Computed values

tetragonal Au2Sr4BaO8 (I4/mmm, tetragonal) was studied in r2SCAN, where its bulk modulus K equals 100 GPa. trigonal Bi3Y2La (P-3m1, trigonal) was studied in r2SCAN+rVV10, where its 5d-projected electron count per La site in the occupied bands equals 2.0, its 4f-projected electron count per La site in the occupied bands equals 0.2, its lanthanum 4f band centre (filled states only, Fermi level at zero) equals -1.37 eV, its 4d-projected electron count per Y site in the occupied bands equals 1.9, its 6s-projected electron count per Bi site in the occupied bands equals 1.6 and its bismuth 6s band centre (filled states only, Fermi level at zero) equals -10.62 eV. orthorhombic Be31ZnO32 (Fmm2, orthorhombic) was studied in r2SCAN, where its bulk modulus K equals 209 GPa. Within r2SCAN, tetragonal Zn3MgSr (P4_2/mmc, tetragonal) is found to have a first-neighbor distance r(Zn–Zn) of 2.59 angstrom, a d_NN(Mg–Zn) of 2.70 angstrom and a d_NN(Sr–Zn) of 3.32 angstrom. Within r2SCAN+rVV10, the bct In(110)/rhombohedral AlF3(10-14) interface is found to have a minimum atom–atom distance between film and substrate of 3.12 angstrom and an interface dipole potential step ΔV of -0.46 eV. tetragonal Al2GaMnAs4 (I-42m, tetragonal) was studied in r2SCAN, where its largest atom-resolved magnetic moment equals 3.92 μ_B, its J_s equals 0.25 T, its abs((N_↑ − N_↓)/(N_↑ + N_↓)) at E_F equals 100 % and its energetic preference for ferromagnetism over the lowest-lying alternative ordering equals 33 meV per magnetic atom. Within r2SCAN, AgGa4Al (C2/c) is found to have an E_f of 0.11 eV atom⁻¹. Within r2SCAN, Sc3Rh7P4 (C2/m) is found to have an E_f of -1.15 eV atom⁻¹. C10H10F4N3NbO (Cc) was studied in r2SCAN+rVV10, where its d_NN(N–H) equals 1.02 angstrom, its d_NN(C–H) equals 1.08 angstrom, its d_NN(C–N) equals 1.33 angstrom, its d_NN(H–F) equals 1.71 angstrom, its d_NN(Nb–O) equals 1.78 angstrom and its d_NN(Nb–F) equals 1.92 angstrom. Within r2SCAN, cubic MnCu2Te2 (F-43m, cubic) is found to have an avg. on-site spring constant k of Cu of 63 N/m, an avg. on-site spring constant k of Mn of 56 N/m and an avg. on-site spring constant k of Te of 114 N/m. Within r2SCAN+U+rVV10, monoclinic Fe2NaRbBr8 (C2/m, monoclinic) (remark: has imaginary modes; without LO-TO splitting) is found to have a highest phonon wavenumber at q = 0 (without LO–TO splitting) of 312 cm-1. Within r2SCAN, monoclinic MgSiN2 (Cm, monoclinic) (in the MgGeN2 lattice) is found to have a bulk modulus K of 117 GPa. As measured, unstrained MgSiN2 (Pna21) has a bulk modulus of 184 GPa (powder). tetragonal Ir4NiW5 (P4/mmm, tetragonal) was studied in r2SCAN, where its W 5d projected DOS at the Fermi level (states/eV per W atom) equals 0.53, its Ni 3d projected DOS at the Fermi level (states/eV per Ni atom) equals 0.89 and its Ir 5d projected DOS at the Fermi level (states/eV per Ir atom) equals 0.30. Within r2SCAN+rVV10, amorphous 61Ta2O5·29.5Y2O3·9.5TiO2 (remark: a learned potential made the glass) is found to have a density ρ of 6.885 g/cm^3, a Young's modulus of 91.296 GPa, an average cation CN of 5.963, an average nearest-neighbor bond length of 2.084 angstrom and an energy of formation from the elements of -3.295 eV atom⁻¹. Within HSE06 + SOC, holes in Ag2CdSiS4 (Pmn21) is found to have a Seebeck coefficient (1e+18 cm⁻³ doping, 900 K) of 688 μV/K, a Seebeck coefficient (1e+19 cm⁻³ doping, 900 K) of 490 μV/K, a Seebeck coefficient (1e+20 cm⁻³ doping, 900 K) of 296 μV/K and a Seebeck coefficient (1e+21 cm⁻³ doping, 900 K) of 127 μV/K. cubic PdRhYCa (F-43m, cubic) was studied in optB88-vdW, where its average DOS within approximately ±0.4 eV of the Fermi level equals 0.459 states/eV per atom. rhombohedral Ba3Te2 (R-3m, rhombohedral) was studied in r2SCAN+rVV10, where its wavelength of the reflectance dip equals 670 nm and its reflectance at the dip equals 12 %. Within r2SCAN, trigonal MgKAsCl6 (P312, trigonal) (in the KMgSbCl6 lattice) is found to have a computed minimum direct energy gap of 3.838 eV. amorphous Hf65Al35 oxynitride with 40% N was studied in r2SCAN+rVV10 (remark: a learned potential made the glass), where its density ρ equals 8.025 g/cm^3, its Young's modulus equals 168 GPa, its average cation CN equals 5.33, its average nearest-neighbor bond length equals 2.044 angstrom and its energy of formation from the elements equals -2.72 eV atom⁻¹. Within r2SCAN, hexagonal GaCoNd3S7 (P6_3, hexagonal) is found to have a VB1–VB2 splitting in the spin channel of the VBM of 0.01 eV. triclinic C6H12K2MnN8O16 (P-1, triclinic) was studied in r2SCAN+U+rVV10, where its J_s equals 0.13 T. orthorhombic GaNi2Cu2Zr (Imm2, orthorhombic) (-1% equibiaxial strain in (001)) was studied in vdW-DF, where its average DOS within approximately ±0.2 eV of the Fermi level equals 0.720 states/eV per atom. Within r2SCAN with HSE06 band edges, antisite arsenic on the copper sublattice (As_Cu) in orthorhombic Cu3AsS4 (2a site (0, 0.16, 0), most favorable growth conditions for the defect) (remark: further charges may be stable) is found to have a defect formation energy E^f for a mid-gap Fermi level of 2.11 eV. Within r2SCAN with HSE06 band edges, a magnesium atom occupying a copper lattice site (Mg_Cu) in orthorhombic Cu2AgPS4 (Pmn2_1, orthorhombic) (remark: further charges may be stable) is found to have a (-/+) level relative to the valence band maximum of 1.98 eV and a (-/+) level's depth below the conduction band minimum of 0.44 eV.